Simulation summary

r2SCAN meta-GGA run on triclinic ZnAg2SrF8 (P-1) (remark: without LO-TO splitting) finished: highest phonon wavenumber at q = 0 (without LO–TO splitting) = 476 cm^-1
r2SCAN+U run on monoclinic VLiP2O7 (P2_1) finished: magnetic moment = 0.18 μB per atom
revPBE+D3 run on orthorhombic CeSi (Pnma) finished: a-axis lattice constant = 8.061 Å, cell parameter along the b axis = 3.798 Å, lattice parameter c = 5.738 Å; vs experimental value: a = 8.3, b = 3.955, c = 5.952 Å (diffraction, on the paper's own axes)
r2SCAN meta-GGA run on Ag6Se2S (C2/c) finished: r2SCAN gap without SOC = 0.96 eV
r2SCAN meta-GGA run on rhombohedral Mo7V (R-3m) finished: absorption cross section per unit volume of a small sphere in water from 400 to 700 nm = 9.4 μm²/μm³, absorption cross section per unit volume of a small sphere in water from 700 to 1350 nm = 3.9 μm²/μm³
HSE06 hybrid DFT run on SnMg3O4 (P-4m2) finished: volume = 13.5 Å^3/atom
strained cells' stresses (r2SCAN) run on wurtz-stannite SnCdAg2S4 finished: P-wave modulus (AMSET input) = 75 GPa
r2SCAN+D3(BJ) run on rhombohedral Bi2Sr3S6 (R-3m) finished: hole effective mass mh* harmonically averaged over directions = 1.084 mₑ
r2SCAN meta-GGA run on trigonal Cs3KN2O6 (P-3m1) finished: largest spin magnetic moment in an atom-centered sphere = 0.27 μ_B
HSE06 hybrid DFT run on beta-Si3N4 (P6_3/m), P_{Si}–H_{i} (remark: some electrons of P_Si–H_i(-4) may be the host's own; P_Si–H_i(-4) may not be converged; some electrons of P_Si(-3) may be the host's own) finished: E_bind (isolated defects minus complex) for n-type limit, EF = Ec = 0.14 eV
r2SCAN+U+rVV10 run on orthorhombic CrTl2Cl3F (Cmmm) finished: E_hull = 0.0 meV atom⁻¹, density ρ = 6.05 g/cm3, DFT+SOC formation energy = -1.503 eV atom⁻¹
r2SCAN meta-GGA run on monoclinic NbTiHf2C4 (P2/m) finished: stiffness coefficient c46 = 8.8 GPa
Stillinger-Weber (force field) run on zinc-blende ZnSe (F-43m), -3% uniaxial strain along [111] finished: volume = 22.5 Å^3/atom; vs experimental value: unstrained ZnSe (F-43m): volume 22.55 Å³/atom (diffraction)
r2SCAN meta-GGA run on Sr2Sn (Pnma), (101) surface, ending in Sn over Sr finished: γ_surf = 0.67 J/m²
r2SCAN+rVV10 run on Cu2ZnGeS4(103)/Ba4Sb2O(101) junction, coincidence cell 2 finished: separation work = 1.33 J/m², shortest interatomic distance across the interface = 2.60 Å, interfacial dipole = 2.79 eV
r2SCAN meta-GGA run on rhombohedral Zn3Pb2S2Se3 (R3m) finished: hole effective mass mh* harmonically averaged over directions = 0.573 mₑ
r2SCAN meta-GGA run on orthorhombic RhCo5Sc6 (Cmmm) finished: rhodium electric field gradient (Vzz) = -2.80 ×10²¹ V/m², EFG asymmetry parameter η at the Rh site = 0.02
r2SCAN meta-GGA run on Mo3Ni2N (P4132) finished: Drude plasma frequency = 1.51 eV, root-mean-square Fermi velocity = 1.75 ×10⁵ m/s, ρλ = 41.0 ×10⁻¹⁶ Ω m²
r2SCAN meta-GGA run on layered perovskite MoSr2O4 (I4/mmm) finished: max. atomic moment = 0.85 μ_B, spontaneous magnetization = 0.00 T, magnitude of the spin polarization at the Fermi level = 0.00 %, ferromagnetic stabilization energy relative to the lowest competing magnetic order = -72 meV per magnetic atom
r2SCAN+rVV10 run on monoclinic Tm2PrRb3Te6 (C2/m) finished: energy separation ΔE to the next valence band = 0.00 eV
r2SCAN meta-GGA run on monoclinic Ni2Y5 (C2/c) finished: density ρ = 5.19 g/cm3, signed distance to the hull of all other phases (positive above) = 6 meV atom⁻¹, cohesive energy per atom = 4.50 eV atom⁻¹, DOS at the Fermi level = 1.13 per eV per atom
r2SCAN meta-GGA run on cubic Co4MnHf (F-43m), (111)-oriented surface finished: γ_surf = 2.58 J/m²
r2SCAN meta-GGA run on tetragonal Ir3Y5 (P4/ncc), (001)-oriented surface, top layer half a plane of Y, then 4 Y finished: work function Φ = 3.07 eV
r2SCAN meta-GGA run on rhombohedral Ti3Tb4O12 (R-3) finished: volume = 11.3 Å^3/atom
r2SCAN meta-GGA run on tetragonal Ir4KSi4 (P4/mmm) finished: density ρ = 11.04 g/cm3, signed distance to the hull of all other phases (positive above) = 128 meV atom⁻¹, cohesive energy per atom = 5.85 eV atom⁻¹, DOS at the Fermi level = 0.13 per eV per atom
r2SCAN meta-GGA run on orthorhombic Ga2AuMgSr (Imm2) finished: stiffness coefficient c11 = 106 GPa, stiffness coefficient c12 = 27.6 GPa, stiffness coefficient c13 = 44.6 GPa, stiffness coefficient c22 = 102 GPa, stiffness coefficient c23 = 49.4 GPa, stiffness coefficient c33 = 96.3 GPa
r2SCAN+U run on rhombohedral SrFeSnP3O12 (R-3) finished: VB1–VB2 splitting in the spin channel of the VBM = 0.00 eV
r2SCAN+rVV10 shifted to the HSE06 gap run on monoclinic Ba2SiS4 (P2_1/m) finished: refractive index nb at 589 nm = 2.23, index of refraction at 33° to the a-axis for a wavelength of 589 nm = 2.23, refractive index (589 nm, 14° from c) = 2.27
DFT (PBEsol) run on Ba2ScBiPb2O9 (Cmmm) finished: CBM effective mass = 0.47 mₑ
r2SCAN meta-GGA run on rhombohedral Pu3Li4AsS8 (R-3m) finished: valence-band hole effective mass within the ab plane = 39 mₑ
DFT (PBEsol) run on Cs2PbCrCl6 (I4/m), Au substituting for Pb, 1 in 4 finished: N(E) within ~0.4 eV of EF = 0.157 states/eV per atom, spin polarisation of the electronic states near the Fermi level = 100 %, total magnetic moment per cell = 15 μ_B, maximum spin magnetic moment on a single atom = 3.425 μ_B
r2SCAN meta-GGA run on Sr2Au4Ga3Si (P-4m2) finished: 4d-projected local density of states at the Fermi level per eV per strontium atom = 0.43, 5d-projected local density of states at the Fermi level per eV per gold atom = 0.10, 4s-projected local density of states at the Fermi level per eV per gallium atom = 0.069, 4p-projected local density of states at the Fermi level per eV per gallium atom = 0.53, 3p-projected local density of states at the Fermi level per eV per silicon atom = 0.32